Simulation summary

formula  symmetry  system  method  remark  result  experiment
Sr5Pa3O12  No. 189  -  DFT-r2SCAN  -  per-atom electron population of the occupied Pa(6d) states 1.6; occupied Pa 6d band centre relative to E_F -6.27 eV; per-atom electron population of the occupied Pa(5f) states 1.6; occupied Pa 5f band centre relative to E_F -4.25 eV; per-atom electron population of the occupied O(2p) states 4.9; occupied O 2p band centre relative to E_F -5.32 eV  -
CaNiPdGa2  No. 119  -  DFT-r2SCAN  -  plasma frequency 4.70 eV; RMS Fermi velocity 5.41 ×10⁵ m/s; interconnect figure of merit ρλ 13.5 ×10⁻¹⁶ Ω m²; lowest free-carrier plasma energy 4.48 eV; maximum plasma energy ħω_p 5.11 eV; ρ × λ (best axis) 13.3 ×10⁻¹⁶ Ω m²  -
Ir2InB2  No. 70  -  DFT-r2SCAN  -  interband imaginary permittivity ε″ at 0.5 eV 11; interband imaginary permittivity ε″ at 0.75 eV 17; interband imaginary permittivity ε″ at 1 eV 16; interband imaginary permittivity ε″ at 1.25 eV 12; interband imaginary permittivity ε″ at 1.5 eV 9.3; interband imaginary permittivity ε″ at 2 eV 13  -
Y2RuPdAl4  No. 38  -  DFT-r2SCAN  -  per-atom electron population of the occupied Y(4d) states 2.0; occupied Y 4d band centre relative to E_F -2.32 eV; per-atom electron population of the occupied Ru(4d) states 7.7; occupied Ru 4d band centre relative to E_F -2.12 eV; per-atom electron population of the occupied Pd(4d) states 9.3; occupied Pd 4d band centre relative to E_F -4.06 eV  -
monolayer PtSeS stacked on monolayer PdSe2  -  -  r²SCAN+rVV10 with HSE06 band edges  this method failed a lab check: barrier for holes  ΔE_v (PdSe2 relative to PtSeS) 0.585 eV  -
Cs2KNaOAt2  No. 71  -  DFT (LDA)  -  formation energy -1.41 eV/atom  -
CaB2ZrO6  No. 167  -  DFT-PBEsol  -  lowest optical phonon frequency at Γ (imaginary shown as negative) 56.29 cm^-1; average electronic part of the relative permittivity 3.524; orientationally averaged refractive index in the long-wavelength limit 1.877; birefringence (n_e − n_o) -0.148  -
pyrite-type SiP2  -  -  revPBE+D3  -  length of lattice vector a 5.618 Å  a = 5.681 Å (diffraction)
TiNbC  No. 109  -  DFT-PBEsol  without LO-TO splitting  top zone-centre optical mode 705 cm^-1  -
Ag2B2SeS3  No. 5  antisite Se on the B sublattice  DFT-HSE06  further charges may be stable  donor level (0/+) above E_v 0.53 eV; donor level (0/+) below E_c 2.21 eV; acceptor level (-/0) above E_v 0.63 eV; acceptor level (-/0) below E_c 2.12 eV; transition level (3-/-) above E_v 2.10 eV; transition level (3-/-) below E_c 0.64 eV  -
GaAs  No. 194  -  r²SCAN-L  -  D(E) averaged from about 0.2 eV below to about 0.2 eV above E_F 0.423 states/eV per atom; Fermi-surface average of v_F 7.951 10⁵ m/s  -
amorphous Zr67Y33 oxide  -  -  r²SCAN with HSE06's shift  a learned potential made the glass  calculated Tauc-plot optical bandgap 5.146 eV; optical constant n at 633 nm 2.115  -